1. MoO₂Cl₂·H₂O in Pmn2₁: DFT-r2SCAN maximum phonon frequency ω_max at the Gamma point (no NAC) 3742 cm^-1, dominant Raman peak position (700–1400 cm⁻¹ window) 772 cm^-1, differential Raman cross-section per unit volume of the most intense peak between 700 and 1400 cm⁻¹ 2240.1 10⁻⁹ per cm and steradian, total Raman scattering efficiency in the 700–1400 cm⁻¹ range (excluding LO modes) 2804.0 10⁻⁹ per cm and steradian, integrated intensity of the strongest Raman peak between 700 and 1400 cm⁻¹ relative to the whole spectrum 49 %
2. CdS in P63/mmc: DFT-PBE calculated Eg (direct) 0.727 eV [observed: CdS (P63mc): band gap = 2.42 eV (bulk)]
3. double perovskite Sr₂CoNbO₆ in Fm3̄m: DFT-r2SCAN crystallographic density Dx 6.01 g/cm3, energy above the convex hull of competing phases -18 meV/atom, E_coh per atom 5.94 eV/atom
4. KBO₂ (potassium metaborate) in R3̄c: DFT-HSE06 calculated Eg^dir 6.11 eV
5. spinel zinc aluminum sulfide: DFT-r2SCAN volume 18 Å³ per atom [observed: volume = 17.88 Å³/atom (diffraction)]
6. half-Heusler LuPtSb in F-43m: PET-OMAD-S (machine-learned potential) Hill shear modulus 48.93 GPa, E_VRH 126.5 GPa, C11 168.2 GPa, C12 68.36 GPa, C44 48.27 GPa, highest Gamma-point phonon wavenumber of the calculated cell 167.8 cm^-1
7. CuMn₂Cr₂Se₆ in R3̄: DFT-r2SCAN largest local moment 4.22 μ_B, volume magnetization μ0M 0.81 T, magnitude of the spin polarization at the Fermi level 100 %, energy gain of the FM state over the most stable alternative spin configuration 39 meV per magnetic atom
8. VWCP in R3m: DFT-PBEsol E_form -0.4 eV/atom
9. CsRbAu₂I₆ in I4̄m2: r²SCAN+rVV10 crystallographic density Dx 5.69 g/cm3, energy above the convex hull of competing phases 6 meV/atom, E_coh per atom 2.58 eV/atom
10. K₂SrWO₅ in Imm2: DFT-PBEsol E_form -2.3 eV/atom
11. KZnSb in P6̄m2: DFT-PBEsol lowest zone-center optical phonon frequency (negative if imaginary) 71.50 cm^-1, direction-averaged lattice contribution to the thermal conductivity at room temperature 2.517 W/(m·K), phonon thermal conductivity perpendicular to the c-axis at room temperature 3.355 W/(m·K), lattice thermal conductivity in the c direction at room temperature 0.840 W/(m·K), directionally averaged lattice thermal conductivity at room temperature without isotope scattering 2.550 W/(m·K)
12. LiZnVO₄ (lithium zinc vanadate) in R3: DFT-r2SCAN E_form -2.3 eV/atom
13. KSnAs₃O₆ in R3: DFT-r2SCAN DOS effective mass of electrons mde 2.74 m_0, effective electron mass mn* in the direction of lowest mass 1.04 m_0, electron effective mass in the heaviest direction 1.34 m_0, vertical energy gap from the conduction band edge to the next band up 0.67 eV, valence-band DOS effective mass 15.02 m_0, smallest principal effective mass of holes 3.41 m_0
14. perovskite MgCNi₃, ε_biax = -1% in the (001) plane: DFT-PBEsol lowest zone-center optical phonon frequency (negative if imaginary) 124.4 cm^-1
15. NaTl3Se4 in I422: DFT-r2SCAN optical dielectric constant 9.95
16. KCa₂In in Fm3̄m: DFT-HSE06 calculated Eg^dir 0.65 eV